Within r²SCAN+U, Mn2CrO4 (space group Imma) is found to have a volume of 11.0 Å³ per atom. Within r²SCAN+rVV10, BaSi7 (space group C2/m) is found to have an energy of formation of -0.07 eV per atom. rhombohedral Al4C3 (space group R-3m) (+1% biaxial strain in the (0001) plane, other dimensions held) was studied in PBEsol, where its mean distance to the nearest neighbour equals 1.975 Å, its shortest distance from Al to its first shell of neighbours equals 1.923 Å and its longest distance from Al to its first shell of neighbours equals 2.186 Å. the Sr center in 10-nm-thick Ga18In18N36 was studied in HSE06 multiphonon and radiative capture in SRH statistics, where its log10 of the SRH lifetime equals -8.83 s. Within r²SCAN+rVV10, rhombohedral vanadium(III) iodide (space group R-3) is found to have an energy of formation of -0.69 eV per atom. Experiment gives it a formation enthalpy of -67 kcal/mol, or -0.726 eV/atom (BiI3 type, 298 K). Within LDA, Mg2AgPdSb2 (space group P-4m2) is found to have a volume of 20.8 Å³ per atom. indium monobismuthide (space group P4/nmm) was studied in LDA, where its energy of formation equals -0.01 eV per atom. Within GFN1-xTB (tight binding), ordered Ga0.25Al0.75As (space group Amm2) (+1.5% uniaxial strain along [100]) is found to have a volume of 22.4 Å³ per atom. Within r²SCAN+rVV10, Na2LaPdBi4 (space group P4/nmm) is found to have a density of 8.55 g/cm³, an energy above competing phases of 6 meV/atom, a cohesive energy of 3.24 eV/atom and a states at Fermi level of 0.47 per eV per atom. Within optB86b-vdW, LuCl2F (space group Immm) is found to have an exfoliation energy of 14.6 meV/Å². A (100) surface slab of NaGa4 (about 8 Å thick, with Al for the outermost Ga) was studied in r2SCAN, where its calculated band gap equals 0.00 eV. An atomically thin sheet of silver(I) nitrite (space group Imm2) (2 layers) was studied in LDA, where its cleavage energy equals 0.68 J/m². Within PBEsol, CdHgSe2 (space group P3m1) is found to have a lowest optical phonon at the zone centre (negative if imaginary) of 24.76 cm⁻¹. FeZrF6 (space group C2/m) was studied in HSE06, where its calculated least direct gap equals 3.83 eV. MgZn2S3 (space group I-4m2) was studied in PW91 (remark: doubtful: it includes the strain energy of another functional's geometry), where its energy of formation equals -1.04 eV per atom. GaN: the GaN(10−10) surface with 2 O and 1 H added, and 1 N removed, structure b116f8 was studied in our DFT code (PBEsol), where its energy from the start equals -0.56 eV. Al2ScInN4 (space group P4mm) was studied in PBEsol (remark: doubtful), where its mean electronic relative permittivity equals 8.610 and its long-wavelength refractive index (mean over directions) equals 2.934. Within r2SCAN, CoMg3O4 (space group Pm) is found to have a largest spin moment on one atom of 2.377 μB. Within SevenNet-l3i5+D3(BJ) (machine-learned potential), Sr2HfTiO6 (space group I4/m) (-1% biaxial strain in the (001) plane) is found to have an energy relative to the unstrained cell of 2.405 meV/atom and a mean in-plane stress, positive in tension of -2.999 GPa. Cs2Cr3Se4 (space group Fmm2) was studied in PBE, where its energy of formation equals -0.69 eV per atom. Within r2SCAN, LiBe2GaS4 (space group I-4) is found to have a volume of 16.7 Å³ per atom. Within r2SCAN, Ti2InGe (space group P63/mmc) is found to have an elastic constant C33 of 148.1 GPa, an elastic constant C44 of 78.71 GPa, a Poisson's ratio (Hill average) of 0.277, a longitudinal speed of sound in a polycrystal of 5.085 km/s, a transverse speed of sound in a polycrystal of 2.825 km/s and an elastic Debye temperature of 348.6 K. Li2YCu2Si2 (space group P63/mmc) was studied in r2SCAN, where its density equals 4.20 g/cm³, its energy above competing phases equals 28 meV/atom, its cohesive energy equals 3.94 eV/atom and its states at Fermi level equals 0.36 per eV per atom. dilithium oxide (space group Fm-3m) (-1.2% biaxial strain in the (111) plane) was studied in rigid-ion Morse (force field), where its volume equals 8.1 Å³ per atom. Experimentally, unstrained Li2O (Fm-3m) has a volume of 8.18 Å³/atom (diffraction). A neutral O interstitial (O_i) in Sc2In2GaN5 (space group R3m) (30-atom cell) was studied in PBE, where its calculated widest gap near the Fermi level equals 1.784 eV and its calculated gap between filled and empty levels equals 1.784 eV. MoS2 grown at 1100 °C (anion share 0.8) with Ta at a doping level of 10^20.7 cm⁻³ was studied in VASP (PBEsol) (remark: in holes, at the solubility limit), where its log10 of the doping limit per cm³ equals 21.03. Within bond-order (force field), wurtzite CdTe (space group P63mc) is found to have a volume of 34.1 Å³ per atom. As measured, CdTe (F-43m) has a volume of 34.01 Å³/atom (diffraction). CsBr2F (space group P4mm) was studied in r2SCAN, where its energy of formation equals -1.50 eV per atom. Within r2SCAN, ZnHgSeTe (space group Pmm2) (+3% biaxial strain in the (001) plane) is found to have an energy relative to the unstrained cell of 7.541 meV/atom and a mean in-plane stress, positive in tension of 1.461 GPa. Cd3BeS2Se2 (space group P3m1) was studied in MACE-MPA-0 (machine-learned potential), where its energy of formation equals -0.61 eV per atom. Within PBE, CaZn (space group Pm-3m) is found to have a density of 3.51 g/cm³, an energy above competing phases of 10 meV/atom, a cohesive energy of 1.75 eV/atom and a states at Fermi level of 0.67 per eV per atom. When CaZn (CrB type, Cmcm) is measured, the density is 3.23 g/cm³ (X-ray density, X-ray diffraction). Li2ZrP2 (space group P-3m1) was studied in r2SCAN, where its energy of formation equals -1.09 eV per atom.